First-principles data

Pd3CoS2Te2 (space group P3m1) by DFT-r2SCAN => ΔH_f -0.19 eV atom⁻¹
ThHg2 (space group P6/mmm) by DFT-r2SCAN => ΔH_f -0.33 eV atom⁻¹
NiAgCu2 (space group I4/mmm) by MACE-MPA-0 (machine-learned potential) => ΔH_f 0.14 eV atom⁻¹
ThMoB4 (space group Cmmm) by DFT-r2SCAN => ΔH_f -0.60 eV atom⁻¹
Ga3Ni2 (space group P-3m1) by DFT-PBE => ΔH_f -0.40 eV atom⁻¹
LiFe4GaO8 (space group R3m) by DFT-r2SCAN => ΔH_f -1.81 eV atom⁻¹
SrHgS2 (space group C2/m) by DFT-r2SCAN => ΔH_f -1.31 eV atom⁻¹
CsAgI2 (space group I-42d) by r2SCAN+rVV10 => ΔH_f -1.01 eV atom⁻¹
LiBaSb (space group I41md) by HSEsol => ΔH_f -1.06 eV atom⁻¹
Ba2MgTeO6 (space group Fm-3m) by r2SCANh => ΔH_f -2.52 eV atom⁻¹
Pt2ScTe6 (space group P-3m1) by rev-vdW-DF2 => ΔH_f -0.60 eV atom⁻¹
TlGa4AsP4 (space group I-4) by r2SCAN+rVV10 => ΔH_f -0.36 eV atom⁻¹
δ-LiAlO2 by r2SCAN+rVV10 (remark: doubtful: it includes the strain energy of another functional's geometry) => ΔH_f -3.05 eV atom⁻¹; vs expt.: LiAlO2 (P41212): formation enthalpy = -1190 kJ/mol (298 K, Kubaschewski's thermochemical tables)
Li6Ir2Ga3 (space group R-3m) by DFT-r2SCAN => ΔH_f -0.41 eV atom⁻¹
CeCd(PO4)2 (space group I-4m2) by r2SCAN+rVV10 => ΔH_f -2.69 eV atom⁻¹
Al3AsSe3 (space group Amm2) by r2SCAN+rVV10 => ΔH_f -0.88 eV atom⁻¹
Cs4CdBiP (space group R3m) by DFT-PBE => ΔH_f -0.37 eV atom⁻¹
Ba9Hf7O21(OH)4 (space group P1) by DFT-HSE06 => ΔH_f -3.08 eV atom⁻¹
BaAl2H2 (space group P-3m1) by DFT-r2SCAN => ΔH_f -0.43 eV atom⁻¹
Lu2Pd2In (space group P4/mbm) by DFT-r2SCAN => ΔH_f -0.91 eV atom⁻¹
GdNiO3 (space group Pnma) by DFT-PBE => ΔH_f -2.13 eV atom⁻¹
Th3B2C3 (space group P2/m) by DFT-PBEsol => ΔH_f -0.42 eV atom⁻¹
BaMn(CO3)2 (space group R-3m) by r2SCAN+U => ΔH_f -2.18 eV atom⁻¹
FeIrCl6 (space group Fdd2) by r2SCAN+U+rVV10 => ΔH_f -0.87 eV atom⁻¹
Pd2CuZn (space group Fm-3m), non-spin-polarized by DFT-r2SCAN => ΔH_f -0.42 eV atom⁻¹
BaSnGe3 (space group I4mm) by DFT-r2SCAN => ΔH_f -0.25 eV atom⁻¹
alpha-PbF2 (space group Pnma) by DFT-r2SCAN => ΔH_f -2.53 eV atom⁻¹; vs expt.: formation enthalpy = -664 kJ/mol (orthorhombic)
K3SeF (space group Pm-3m) by DFT-r2SCAN => ΔH_f -1.95 eV atom⁻¹
ZnMoF6 (space group R-3) by r2SCAN+U => ΔH_f -2.69 eV atom⁻¹
SrY2S4 (space group Cmcm) by DFT-r2SCAN => ΔH_f -2.45 eV atom⁻¹
Ce2Ir6Ge (space group R-3m) by DFT-PBE => ΔH_f -0.56 eV atom⁻¹
Ti2TaN3 (space group Immm) by DFT-r2SCAN => ΔH_f -1.67 eV atom⁻¹